Calculated properties

GGA-PBEsol run on Ca2ZnN2 (calcium zinc nitride) in I4/mmm, #139, at 8 gigapascals finished: volume per atom = 14.4 A^3/atom; vs experimental value: Ca2ZnN2 (I4/mmm) at ambient pressure: volume = 16.26 Å³/atom (diffraction)
an optimally tuned hybrid (PBE-based, with a spin-orbit correction) run on Cs2HfF6 in P-3m1 finished: calculated difference between the minimum direct gap and the fundamental gap with the optimally tuned hybrid functional = 0.00 eV
GGA-PBEsol run on KLiTe (potassium lithium telluride) in P4/nmm, #129 finished: lattice constant a = 4.779 Å, cell parameter along the c axis = 7.651 Å, density = 3.301 g/cc, mean nearest-neighbour distance = 3.058 Å; vs experimental value: a = 4.839 Å (Guinier X-ray powder diffraction)
r²SCAN+SOC run on Y2Sc2InN5 (yttrium scandium indium nitride) in C2/m, #12, (100) facet, 14.4 Å slab (remark: doubtful: it includes the strain energy of another functional's geometry) finished: specific surface energy = 2.91 J/m^2
HSE run on Ba5Zn2Th2O11 (barium zinc thorium oxide) in I4/mmm, #139 finished: calculated direct band gap = 3.67 eV
r²SCAN+U run on LiUO3 in R3c finished: largest atom-resolved magnetic moment = 0.93 Bohr magnetons, magnetization = 0.00 T, magnetic energy difference ΔE = E_other − EFM (lowest-energy other order) = -7 meV per magnetic atom
r²SCAN+U run on Cr3VO6 (chromium vanadium oxide) in R-3, #148 finished: total magnetic moment per atom = 0.00 Bohr magnetons per atom
GW (G0W0@PBE) run on B1 SrO finished: calculated energy band gap = 5.06 eV; vs experimental value: band gap = 5.8 eV